1. magnesium telluride (space group No. 194): evGW0 from r2SCAN least direct gap by evGW0 2.29 eV; vs lab value: MgTe (F-43m): band gap 3.67 eV (2 K)